Calculated properties

Compound; Space group; System; Method; Remark; Result; experimental value
potassium aluminate; Ima2, No. 46; -; r2SCAN meta-GGA; -; crystallographic density Dx 2.81 g/cm³; -
CrGeTe2; P-3m1, No. 164; -; PET-OMat-S (machine-learned potential); -; softest optical mode frequency at q = 0 (negative if unstable) 50.14 cm^-1; -
La2TeCl2; R-3m, No. 166; (0001) surface plane; r2SCAN+rVV10; -; electron work function 3.52 eV; -
K3TlF4; R3m, No. 160; -; r2SCAN with spin-orbit coupling; -; "r²SCAN conduction-band-edge Rashba constant 0.45 eV Å; proportion of conduction band edge spin polarization along one axis, r2SCAN meta-GGA 50 %; overall weight of one spin axis in the CB-edge spin texture with the r2SCAN meta-GGA 50 %; ΔE_valley (VBM, r2SCAN) 0.000 meV"; -
HZO; P-4m2, No. 115; -; DFT (PBE); -; εs 137.7; Hf0.5Zr0.5O2 (ferroelectric orthorhombic, Pca21): static permittivity = 40 (film, 10 nm, C-V measurement)
cuprous oxide; Pn-3m, No. 224; biaxially strained by -1% in the (001) plane; rigid-ion Morse (force field); -; "E_strained − E_unstrained -0.199 meV per atom; average of the two in-plane principal stresses (tension taken as positive) 0.239 GPa"; -
Ca2ZnN2; I4/mmm, No. 139; biaxially strained by +0.8% in the (001) plane; GLLB-SC; doubtful; CBM effective mass 1.42 m₀; -
protactinium dioxide; Fm-3m, No. 225; -; r2SCAN meta-GGA; -; "crystallographic density Dx 10.87 g/cm³; signed distance to the hull of all other phases (positive above) -112 meV per atom; cohesive energy 7.85 eV atom⁻¹; density of states at the Fermi level 0.65 per eV per atom"; density = 10.472 g/cm³ (fcc)
Y2Fe17C3; R-3m, No. 166; -; r2SCAN meta-GGA; -; "modulus of rigidity 82 GPa; modulus of elasticity 209 GPa"; -
Li9Ni2O4F5; Immm, No. 71; -; HSE06 hybrid DFT; -; calculated min. direct gap 4.32 eV; -
SrAl2O(BO3)2; R-3c, No. 167; -; r2SCAN+rVV10; -; mean atomic volume 13.8 Å³ per atom; volume = 13.76 Å³/atom (diffraction)
MgHg3Ge2Se8; C2, No. 5; -; HSE06 hybrid DFT; -; calculated min. direct gap 1.326 eV; -
Ge5SSe2Te2; R3m, No. 160; -; DFT (PBEsol); -; "a-axis length 3.991 angstrom; c lattice constant 50.04 angstrom; crystallographic density Dx 5.835 g/cm³; mean nearest-neighbor separation 2.709 angstrom; shortest interatomic contact 2.591 angstrom"; -
Mn2FeSn; Ama2; -; DFT (PBEsol); -; calculated band-gap energy 0.00 eV; -
GeSi3; Fmm2, No. 42; ε_[100] = +2%, uniaxial; DFT (PBEsol); -; bulk modulus B0 75 GPa; -
CsPdVF6; Imma, No. 74; -; r2SCAN+U; -; "maximum on-site magnetic moment 1.47 μ_B; μ_0M_s 0.00 T; energy gain of the FM state over the most stable alternative spin configuration -63.1 meV per magnetic atom"; -
AgCd; P31m; -; r2SCAN meta-GGA; -; net magnetic moment μ 0.00 Bohr magnetons per atom; -
Li4CrO2F3; P21/m; double counting: following, kelvin: 600; PBEsol+DMFT at 600 K; -; DMFT magnetic-ion character of the band-edge states (lesser of the two edge values, 0 if there is no gap or a broad band defines it) 77 %; -
TlMo2F7; I4/mmm; -; r2SCAN meta-GGA; -; mean atomic volume 13.9 Å³ per atom; -
CaMgPd; Pnma; -; r2SCAN meta-GGA; -; "crystallographic density Dx 4.23 g/cm³; signed distance to the hull of all other phases (positive above) -23 meV per atom; cohesive energy 3.23 eV atom⁻¹; density of states at the Fermi level 0.40 per eV per atom"; -
Ru6SiP2; P-62m, No. 189; -; r2SCAN meta-GGA; -; "crystallographic density Dx 9.69 g/cm³; cohesive energy 5.87 eV atom⁻¹; density of states at the Fermi level 0.641 per eV per atom"; -
CoPt2Ni; P3m1, No. 156; -; r2SCAN meta-GGA; -; net magnetic moment μ 0.85 Bohr magnetons per atom; -
BaIn2; Imma, No. 74; -; r2SCAN, from the optical spectrum; -; Drude plasma frequency 2.19 eV; -
ScP3; Im-3, No. 204; -; r2SCAN meta-GGA; -; ΔEf -0.56 eV atom⁻¹; -
Ba2InSbO6; Fm-3m, No. 225; -; r2SCAN+rVV10; -; mean atomic volume 14.1 Å³ per atom; -
WNbAlC; P-6m2, No. 187; -; DFT (PBEsol); -; "stiffness matrix element C33 340.1 GPa; stiffness matrix element C44 155.2 GPa; νH 0.238; longitudinal sound velocity vl (polycrystalline) 6.292 km/s; transverse sound velocity vt of the polycrystalline aggregate 3.688 km/s; θD from the mean sound velocity 509.2 K"; -
alpha-tin; Fd-3m, No. 227; biaxially strained by -3% in the (001) plane; GFN1-xTB (tight binding); -; "E_strained − E_unstrained 11.28 meV per atom; average of the two in-plane principal stresses (tension taken as positive) -1.736 GPa"; -
Li2Br3(ClO4); P2; -; HSE06 hybrid DFT; -; calculated band-gap energy 3.47 eV; -
double perovskite cesium sodium lanthanum chloride; -; -; r2SCAN0; -; ΔEf -2.52 eV atom⁻¹; formation enthalpy = -2391 kJ/mol (ideal cryolite (elpasolite), cubic, single crystal, 298 K, solution calorimetry with thermochemical cycle)
BaPb2P2; P-3m1, No. 164; -; r2SCAN+rVV10; -; "lowest zone-centre optical mode frequency 43 cm^-1; max. Gamma-point phonon frequency (incl. LO/TO splitting) 280 cm^-1; average frequency ω_avg of the polar lattice vibrations 204 cm^-1"; -
Mn4Fe6C; Cmmm, No. 65; -; r2SCAN meta-GGA; -; ΔEf 0.08 eV atom⁻¹; -
Ge2SSe; P21/m, No. 11; ε_[100] = -2.4%, uniaxial; DFT (PBE); -; direction-averaged hole mass mh (harmonic mean) 0.492 m₀; -